{"compound": "Bi2SbSe5", "space_group": "P-3m1, no. 164", "method": "r2SCAN+rVV10", "net magnetic moment μ [Bohr magnetons per atom]": 0.0}
{"compound": "HgAgSI", "space_group": "P2_12_12_1, no. 19", "method": "r2SCAN+rVV10", "average Ag Bader charge [e]": 0.39, "average Hg Bader charge [e]": 0.55, "average S Bader charge [e]": -0.51, "average I Bader charge [e]": -0.43}
{"compound": "AlCu2BS4", "space_group": "I-4, no. 82", "method": "DFT-r2SCAN", "Miller's delta [pm/V]": 0.029}
{"compound": "ReTe2", "system": "neutral tellurium monovacancy (VTe) (site 1 of 4) in a sheet, cell size N_atoms = 36", "method": "DFT (LDA)", "remark": "doubtful", "EA [eV]": 4.2}
{"compound": "LiZnSO4F", "space_group": "Pnma, no. 62", "method": "DFT-r2SCAN", "remark": "without LO-TO splitting", "top zone-centre optical mode [1/cm]": 1202}
{"compound": "LiSr2Fe2N3", "space_group": "C2/c", "system": "(110) surface, ending in half a plane of N over LiSrFe", "method": "DFT-r2SCAN", "outward shift δz of outer N atoms with respect to mid-slab [Å]": -0.84}
{"compound": "MgPb4SeTe4", "space_group": "I4/mmm, no. 139", "method": "DFT-HSE06", "photon energy at which the absorption coefficient reaches 10 μm⁻¹ [eV]": 1.656, "optical reflectance for 589 nm light [%]": 57.13, "index of refraction at 589 nm": 5.998, "k at 589 nm": 2.644, "index of refraction at 193 nm": 1.335, "k at 193 nm": 1.420}
{"compound": "Co2MoW2Si4", "space_group": "P3m1, no. 156", "method": "PET-OMat-S (machine-learned potential)", "remark": "without LO-TO splitting", "top zone-centre optical mode [1/cm]": 349}
{"compound": "ordered Mg0.75Zn0.25O", "space_group": "Cm, no. 8", "system": "nitrogen at the oxygen position (NO), Wyckoff site 2a, x = 0.3, y = 0, z = 0.3", "method": "r2SCAN with HSE06 band edges", "PL band width W(300 K) for hole capture by the -1 state [eV]": 0.57}
{"compound": "V3Cr2Ga", "space_group": "P4/mmm", "system": "(100) surface, ending in 3 V over Cr2Ga", "method": "DFT-r2SCAN", "work function Φ [eV]": 3.7}
{"compound": "Ti3PbO7", "space_group": "P2_1/m, no. 11", "system": "manganese at the titanium position (MnTi), at (0.55, 0.25, 0.9), Wyckoff 2e, for the growth condition that minimizes the defect's E_f", "method": "r2SCAN with HSE06 band edges", "midgap formation energy [eV]": 0.11}
{"compound": "Ga2GeS", "space_group": "I-42d, no. 122", "method": "DFT-r2SCAN", "largest squared electromechanical coupling factor for thickness-shear vibration [%]": 3.3, "maximum e_31,f of a clamped film [C/m2]": 0.46, "(e_31,f²/ε)_max [GPa]": 1.7}
{"compound": "Mo3Ta3B4", "space_group": "Amm2, no. 38", "method": "DFT-r2SCAN", "ρλ figure of merit along the worst transport axis [×10⁻¹⁶ Ω m²]": 15.8}
{"compound": "chalcopyrite AgAlS2", "space_group": "I-42d", "lab value": "band gap 3.19 eV (single crystal, 300 K, thermoreflectance), density 3.94 g/cm³ (chalcopyrite)", "method": "DFT-HSE06", "calculated min. direct gap [eV]": 3.16, "density [g/cm^3]": 3.86, "decomposition energy (negative if stable) [meV per atom]": -93}
{"compound": "NiGeSe", "space_group": "P21/c", "method": "DFT-r2SCAN", "mean ε2 over 800–2500 nm (interband only, no Drude term)": 20}
{"compound": "α-Tl2Te2O5", "method": "r2SCAN+SOC", "r2SCAN+SOC band gap [eV]": 2.73}
{"compound": "Cs2Sb2OF10", "space_group": "P2/c, no. 13", "method": "DFT-r2SCAN", "2p orbital population per O atom (occupied states)": 5.1, "oxygen 2p band centre (filled states only, valence band top at zero) [eV]": -1.11, "2p orbital population per F atom (occupied states)": 5.6, "fluorine 2p band centre (filled states only, valence band top at zero) [eV]": -2.14}
{"compound": "CoNiInSb", "space_group": "Pmma", "system": "-3% biaxial strain in the (100) plane", "method": "DFT-HSE06", "remark": "doubtful: the cells may be in different spin or electronic states, so their differences needn't come from the stated change", "D(E) averaged from about 0.2 eV below to about 0.2 eV above E_F [states/eV per atom]": 0.315, "spin polarization P close to the Fermi level [%]": -0.15, "highest spin magnetic moment among all atomic sites [Bohr magnetons]": 1.548}
{"compound": "NaGe3AsP2", "space_group": "Pmc2_1, no. 26", "method": "DFT-r2SCAN", "first-neighbor distance r(Ge–P) [Å]": 2.32, "first-neighbor distance r(Ge–As) [Å]": 2.43, "first-neighbor distance r(Na–P) [Å]": 2.96}
{"compound": "Mn5Ir", "space_group": "P-62m", "method": "DFT (LDA)", "D(E) averaged from about 0.2 eV below to about 0.2 eV above E_F [states/eV per atom]": 1.133}
{"compound": "Sn2CoLa2", "space_group": "C2/m, no. 12", "method": "DFT-r2SCAN", "electric field gradient V_zz at Co [×10²¹ V/m²]": 3.37, "Co quadrupolar asymmetry parameter η_Q": 0.44, "size of the Co NMR quadrupolar coupling C_Q [MHz]": 34.2, "max. NQR freq. (Co) [MHz]": 7.19}
{"compound": "Bi2La4O9", "space_group": "P1, no. 1", "system": "300 K", "method": "DFT-r2SCAN", "a-axis lattice thermal conductivity of a single 100 nm grain [W/mK]": 1.1, "b-axis κ_ph within one 100 nm crystallite [W/mK]": 1.2, "intragrain lattice thermal conductivity along c for a grain size of 100 nm [W/mK]": 0.91}
{"compound": "KBiS2O8", "space_group": "R32, no. 155", "method": "r2SCAN+SOC", "spin-splitting energy ΔE (VB) [meV]": 5, "energy separation of the spin-split conduction bands [meV]": 14, "conduction-band spin-splitting constant α [eV Å]": 0.09}
{"compound": "2H-WS2", "space_group": "P63/mmc", "system": "Mo on W's site next to a vacancy of S", "method": "DFT-HSE06", "remark": "shallow levels aren't counted", "highest stable q [e]": 0, "most negative thermodynamically stable charge state [e]": -1}